| crystal | symmetry | system | theory | remark | result | experimental value |
|---|---|---|---|---|---|---|
| lutetium niobate | P2/c | interstitial Lu (Luᵢ) | r2SCAN with HSE06 band edges | - | (2+/3+) level relative to the valence band maximum 3.39 eV; (2+/3+) level's depth below the conduction band minimum 1.58 eV | - |
| PdRh₂Y₄ | R3̄m | - | DFT-r2SCAN | - | ħω_p 4.06 eV; r.m.s. Fermi speed 5.64 ×10⁵ m/s; product of electrical resistivity ρ and carrier mean free path λ 17.2 ×10⁻¹⁶ Ω m²; minimum plasma frequency 3.96 eV; ω_p,max 4.11 eV; ρ × λ (best axis) 17.0 ×10⁻¹⁶ Ω m² | - |
| Cr5RhIr6 | Immm | - | DFT-r2SCAN | - | Rh-site V_zz 3.70 ×10²¹ V/m²; quadrupole asymmetry parameter for rhodium 0.58 | - |
| zinc-blende GaAs | F-43m | Ga on As's site next to interstitial Li | DFT-HSE06 | another spin is within 0.1 eV | magnetic moment (q = +1) 0 μB | - |
| ordered Cd₀.₅Zn₀.₅Te₀.₂₅Se₀.₇₅ | C2 | - | HSEsol | - | enthalpy of formation -0.7 eV atom⁻¹ | - |
| Ti4Te5 | C2/c | - | r2SCAN+rVV10 | the magnetic order is undecided | maximum local magnetic moment 1.19 μB; saturation magnetic polarisation J_s 0.12 T; absolute value of the spin polarization at E_F 25 %; FM stabilisation energy against the most favourable competing order -5 meV per magnetic atom | - |
| FeSrSb₂O₆ | R3 | - | DFT-PBEsol | - | computed band gap 0.2 eV | - |
| ordered CuGaSe₀.₅S₁.₅ | C2 | - | DFT-r2SCAN | - | pressure shift rate of the highest-frequency vibrational mode 6.7 cm-1/GPa; mode Grüneisen parameter γ of the highest optical phonon 1.55; γ_min for phonon modes with ω ≥ 50 cm-1 -0.5; bulk modulus 81 GPa | - |
| AuPd₂Te₄ | C2/m | - | r2SCAN+rVV10 | - | Te 5p orbital occupancy per atom 4.2; Te 5p-band center vs. E_F (occupied states) -3.66 eV | - |
| LaZn4 | Cmcm | - | MACE-MPA-0 (machine-learned potential) | - | enthalpy of formation -0.3 eV atom⁻¹ | formation enthalpy = -162 kJ/mol (at 298 K, by solution calorimetry in tin) |
| RhNbTe₂ | P2₁/c | - | r2SCAN+rVV10 | - | Rh-site V_zz 6.87 ×10²¹ V/m²; quadrupole asymmetry parameter for rhodium 0.30; Nb-site V_zz 9.60 ×10²¹ V/m²; quadrupole asymmetry parameter for niobium 0.66; modulus of the niobium nuclear quadrupole coupling e²Qq/h 74.3 MHz; highest zero-field quadrupole resonance frequency of the Nb nuclei 11.9 MHz | - |
| MoLuO₄ | C2/c | - | r2SCAN+U | - | net magnetization 0.0 Bohr magnetons per atom | - |
| Pb4SnSTe4 | R-3m | +2% biaxial strain in the (10-10) plane | optB88-vdW | - | strain-induced change in total energy 5.544 meV atom⁻¹; avg. in-plane stress (+ = tension) 1.337 GPa | - |
| MnTl₂RbS₄ | I4̄2m | - | r2SCAN+rVV10 | - | enthalpy of formation -0.7 eV atom⁻¹ | - |
| NiTi₂Si₂ | C2/m | - | DFT-r2SCAN | - | average volume per atom 14 Å3/atom | - |
| Cr₅B₂As | I4/mcm | - | DFT-r2SCAN | - | net magnetization 0.0 Bohr magnetons per atom | - |
| ordered Hf₀.₈₇₅Zr₀.₁₂₅O₂ | I4̄m2 | migration of the O vacancy, ion charge: -2, path: the easiest that leads in all three directions | r2SCAN on a learned potential's paths | - | migration barrier E_m for 3D percolation 0.59 eV | - |
| KTi₃Si₂O₂₅P₆ | P3̄1c | - | r2SCAN+U | - | N_3d(E_F) of Ti in states/(eV·Ti atom) 2.84; N_3p(E_F) of Si in states/(eV·Si atom) 0.001; N_3p(E_F) of P in states/(eV·P atom) 0.031; N_2p(E_F) of O in states/(eV·O atom) 0.057 | - |
| Fe₅CrTi₆N₂ | R3̄m | (112̄0) face | DFT-r2SCAN | - | surface energy σ 2.5 J/m2 | - |
| MgBi₂Te₄ | R3̄m | - | r2SCAN+rVV10 and r2SCAN | - | mean longitudinal optical phonon energy 17 meV | - |
| ZnInAsSe | R3m | - | r2SCAN+rVV10 and r2SCAN | - | average electronic dielectric constant 9.00 | - |
| Zr8Ge2C7 | P-3m1 | - | DFT-r2SCAN | - | average volume per atom 14 Å3/atom | - |
| Tl3CaMn2Cl9 | P-3m1 | - | r2SCAN with spin–orbit coupling | - | magnetocrystalline anisotropy constant -0.0082 MJ/m³; magnetocrystalline anisotropy energy -0.010 meV per magnetic atom | - |
| SnS (100) [Pnma]/MgO (100) [Fm3̄m] junction | - | - | r2SCAN+rVV10 | - | interfacial work of separation 0.445 J/m2; minimum atom–atom distance between film and substrate 3.05 Å; interfacial dipole 0.246 eV | - |